Computed values

* BaGa2Ge2O8 (space group No. 14), at a temperature of 300 K: r²SCAN frequency below which phonons contribute 50% of κL 35 1/cm, frequency below which phonons contribute 90% of κL 125 1/cm
* Sb2InSe4Cl (space group No. 12): PET-OMat-S (machine-learned potential) (remark: doubtful: it relaxed to a cell whose proportions differ from the given one's by over 8%; without LO-TO splitting) highest-frequency Γ mode without LO–TO splitting 200 1/cm
* HfZrON2 (space group No. 107): r²SCAN shifted to the HSE06 gap absorption threshold for vertical transitions at α = 1 μm⁻¹ 3.19 eV, computed optical absorption onset relative to Eg 0.35 eV, absorption threshold for vertical transitions at α = 10 μm⁻¹ 3.51 eV, α_direct at λ = 589 nm 0.00 per μm, theoretical maximum power conversion efficiency of a 0.5 μm thick solar cell from direct absorption 2.5 %
* Nb4FeP (space group P4/mcc), (100) surface, no spin: PBEsol work function φ 4.20 eV
* manganese dioxide (MnO2) (space group No. 62): r²SCAN+U highest magnetic moment on any atom 2.70 μ_B, saturation magnetization 0.00 T, ferromagnetic stabilization energy relative to the lowest competing magnetic order -11 meV per magnetic atom [expt.: MnO2 (rutile, P42/mnm): ordered moment 2.34 μB (for Mn, neutron scattering)]
* antiperovskite Sr3SnO (space group No. 221), holes: r²SCAN with spin–orbit coupling (remark: The undoped crystal's own electrons and holes change the coefficient by 10 μV/K or more up to 10¹⁹ per cm³ at 300 K, up to 10¹⁹ at 600 K and up to 10²⁰ at 900 K, and the second set's often at heavier doping and lower temperature too. Those values hang on the gap, and on giving electrons and holes the same relaxation time. r2SCAN usually makes a gap too narrow. HSE06 gives these bands no gap) thermopower S with 1e+18 carriers/cm³ at 900 K 15 μV/K, thermopower S with 1e+19 carriers/cm³ at 900 K 50 μV/K, thermopower S with 1e+20 carriers/cm³ at 900 K 118 μV/K
* NdPdBi(110) (F-43m) covered by SrTe(100) (Fm-3m), coincidence cell 2: r²SCAN+rVV10 with HSE06 band edges (remark: 4f levels left out) VBO (SrTe relative to NdPdBi) -1.47 eV, CBO (SrTe relative to NdPdBi) 0.517 eV
* La2YCuO5 (space group No. 187): r²SCAN crystal density 5.43 g/cm^3, formation energy with respect to competing phases 31 meV/atom, atomisation energy per atom 6.53 eV atom⁻¹
* LaOS (space group No. 64): G0W0 with spin-orbit coupling computed electronic band gap 3.06 eV [expt.: optical gap 2.56 eV (the onset of absorption within the sulphur pairs, at an unstated temperature, by diffuse reflectance, on a powder)]
* CsV(SO4)2 (space group No. 147): r²SCAN+U √⟨u_c²⟩ of Cs at 298 K 0.175 Å, u_rms of Cs perpendicular to c at 298 K 0.137 Å, √⟨u_c²⟩ of V at 298 K 0.113 Å, u_rms of V perpendicular to c at 298 K 0.081 Å, √⟨u_c²⟩ of S at 298 K 0.108 Å, u_rms of S perpendicular to c at 298 K 0.088 Å
* CaNi4Si2 (space group No. 136), (001) surface plane, d_slab = 5.4 Å: MACE-MPA-0 (machine-learned potential) E_surf 1.71 J/m²
* Bi5AlTiSi5O21 (space group No. 1): B3LYP cell volume per atom 13.8 Å3/atom
* Ni7RhAs7Se8S (space group P1): OFR2 ΔEf -0.37 eV atom⁻¹
* Cs3ZnF6 (space group No. 12): HSE06 computed Eg (direct) 0.62 eV
* AlGeTe (space group No. 166), n-type conduction: r²SCAN with spin–orbit coupling (remark: The undoped crystal's own electrons and holes change the coefficient by 10 μV/K or more up to 10¹⁸ per cm³ at 900 K, and the second set's often at heavier doping and lower temperature too. Those values hang on the gap, and on giving electrons and holes the same relaxation time. r2SCAN usually makes a gap too narrow. HSE06 gives these bands a gap of 1.19 eV) maximum PF/τ at 300 K with a Seebeck coefficient of at least 100 μV/K in magnitude 4.3 ×10¹⁰ W/(m K² s), maximum PF/τ at 600 K with a Seebeck coefficient of at least 100 μV/K in magnitude 32 ×10¹⁰ W/(m K² s)
* Ag3SbTe3 (space group No. 161): r²SCAN+rVV10 ΔEf -0.05 eV atom⁻¹